With r2SCAN, we obtain for CO5Sc6 in C2/m an energy above the convex hull of 14 meV per atom, an atomisation energy per atom of 6.70 eV/atom, a density of states at the Fermi energy of 0.30 per eV per atom, a bare linear specific-heat coefficient γ_b of 8.5 mJ/(mol K²) and a calculated density of 4.44 g/cm3.
Calculations on zinc-blende GaN in F-43m with r2SCAN yield a directionally averaged linear coefficient of thermal expansion (CTE) at 300 K of 3.608 ppm/K, a Grüneisen parameter at 300 K of 0.836, a heat capacity at 300 K under constant pressure of 35.08 J/(mol K) and an entropy at 298.15 K of 31.98 J/(mol K). As measured, GaN (P63mc) has a standard entropy of 36.4 J/(mol K) (at 298 K, by low-temperature heat-capacity calorimetry). As measured, GaN (hexagonal, P63mc) has a linear thermal expansion coefficient of 5.59 10⁻⁶/K. As measured, GaN (wurtzite, P63mc) has a heat capacity of 35.3 J/(mol K) (300 K).
Calculations on AsCuGeS in R3m with r²SCAN, harmonic, at constant volume yield a constant-volume heat capacity at 298 K (r2SCAN, harmonic approximation) of 91.6 J/(mol K).
Calculations on Zr2Pd2Bi in P4/mbm with r2SCAN yield an energy above the convex hull of 108 meV per atom, an atomisation energy per atom of 4.95 eV/atom, a density of states at the Fermi energy of 0.45 per eV per atom, a bare linear specific-heat coefficient γ_b of 5.30 mJ/(mol K²), a calculated density of 9.94 g/cm3 and a formation energy per atom including spin-orbit coupling of -0.544 eV/atom.
With r2SCAN, we obtain for Ag5PdSc6 in Cmmm an energy above the convex hull of 3 meV per atom, an atomisation energy per atom of 3.92 eV/atom, a density of states at the Fermi energy of 0.69 per eV per atom, a bare linear specific-heat coefficient γ_b of 19.4 mJ/(mol K²) and a calculated density of 6.48 g/cm3.
With r²SCAN+rVV10, we obtain for SrPtBi in I41md an energy above the convex hull of 46 meV per atom, an atomisation energy per atom of 4.36 eV/atom, a density of states at the Fermi energy of 0.35 per eV per atom, a bare linear specific-heat coefficient γ_b of 2.46 mJ/(mol K²), a calculated density of 9.68 g/cm3 and a formation energy per atom including spin-orbit coupling of -0.764 eV/atom.
Calculations on As2NiZr2 in P63/mmc with r2SCAN yield an energy above the convex hull of 0.0 meV per atom, an atomisation energy per atom of 5.50 eV/atom, a density of states at the Fermi energy of 0.16 per eV per atom, a bare linear specific-heat coefficient γ_b of 1.90 mJ/(mol K²) and a calculated density of 7.41 g/cm3.
With r2SCAN, we obtain for Ge6Mn7Y4 in Im-3m an energy above the convex hull of 118 meV per atom, an atomisation energy per atom of 4.15 eV/atom, a density of states at the Fermi energy of 0.52 per eV per atom, a bare linear specific-heat coefficient γ_b of 20.9 mJ/(mol K²) and a calculated density of 6.29 g/cm3.
Calculations on S3ScY in Pnma with r2SCAN yield a Cv (T = 50 K) of 25.0 J/(mol K), a Cv (T = 100 K) of 64.0 J/(mol K), a Cv (T = 200 K) of 101.5 J/(mol K), a Cv (T = 298 K) of 113.5 J/(mol K), a Cv (T = 600 K) of 121.5 J/(mol K) and a Cv (T = 1000 K) of 123.5 J/(mol K).
With r²SCAN+rVV10, we obtain for BaP15 in P-1 an energy above the convex hull of 49 meV per atom, an atomisation energy per atom of 3.65 eV/atom, a density of states at the Fermi energy of 0.30 per eV per atom, a bare linear specific-heat coefficient γ_b of 11.4 mJ/(mol K²) and a calculated density of 2.82 g/cm3.
Calculations on IrNiPd3 in Cm with PBEsol+DMFT yield a Sommerfeld coefficient γ of 27.580 mJ/(mol K²).
With PBEsol+DMFT, we obtain for Sr2RhFeSi2 in P-4m2 a Sommerfeld coefficient γ of 16.326 mJ/(mol K²).